crystal; space group; system; functional; result; measured
WRu2Al; Fm-3m; -; DFT (PBEsol); "lattice constant a 6.071 Å; volumetric mass density 12.26 g cm⁻³; ⟨dNN⟩ 2.629 Å"; -
B1 ClNa; -; 2 GPa; DFT (PBEsol); "lattice constant a 5.471 Å; volumetric mass density 2.370 g cm⁻³; ⟨dNN⟩ 2.736 Å; shortest Na–X distance (X in the first shell) 2.736 Å; distance from sodium to the furthest atom in its first coordination sphere 2.736 Å; volume strain εV -6.175 %"; ClNa (Fm-3m) at ambient pressure: a = 5.65 Å, density = 2.15 g/cm³ (initial density of shock specimen)
rock-salt TiN; Fm-3m; at 4.5 GPa; DFT (PBEsol); "lattice constant a 4.184 Å; volumetric mass density 5.612 g cm⁻³; ⟨dNN⟩ 2.092 Å; shortest Ti–X distance (X in the first shell) 2.092 Å; distance from titanium to the furthest atom in its first coordination sphere 2.092 Å; volume strain εV -1.443 %"; "TiN (Fm-3m) at ambient pressure: density = 5.43 g/cm³ (theoretical density); TiN (cubic, Fm-3m) at ambient pressure: a = 4.246 Å (298 K)"
cubic V; Im-3m; -; DFT (PBEsol); "lattice constant a 2.960 Å; volumetric mass density 6.525 g cm⁻³; ⟨dNN⟩ 2.563 Å; mean interatomic distance between vanadium and its 8 nearest neighbouring atoms 2.563 Å"; a = 3.024 Å (298 K, X-ray diffraction), density = 6.1 g/cm³ (293 K)
BSb; -; ultrathin sheet; DFT (PBE); "lattice constant a 3.730 Å; ⟨dNN⟩ 2.153 Å; out-of-plane distance between the outermost atoms 0.000 Å"; -
Sn3GeSi2N8; Pm; -1% uniaxial strain along [001]; DFT (PBE); "lattice constant a 8.241 Å; cell length b 3.205 Å; cell length c 8.260 Å; volumetric mass density 5.138 g cm⁻³; ⟨dNN⟩ 1.854 Å; shortest Ge–X distance (X in the first shell) 1.829 Å"; -
zinc-blende InP; F-43m; at 2 GPa; DFT (PBEsol); "lattice constant a 5.819 Å; volumetric mass density 4.914 g cm⁻³; ⟨dNN⟩ 2.520 Å; shortest P–X distance (X in the first shell) 2.520 Å; distance from phosphorus to the furthest atom in its first coordination sphere 2.520 Å; volume strain εV -2.754 %"; "InP (F-43m) at ambient pressure: density = 4.79 g/cm³ (theoretical density); InP (cubic, F-43m) at ambient pressure: a = 5.87 Å (single crystal)"
orthorhombic MnNbP; Pnma; -3% [010] uniaxial strain; DFT (PBE); "lattice constant a 6.264 Å; cell length b 3.468 Å; cell length c 7.239 Å; volumetric mass density 7.553 g cm⁻³; ⟨dNN⟩ 2.380 Å; shortest Mn–X distance (X in the first shell) 2.282 Å"; MnNbP (orthorhombic Pnma): a = 6.166, b = 3.533, c = 7.22 Å (9 K, Pnma setting, diffraction, on the paper's own axes)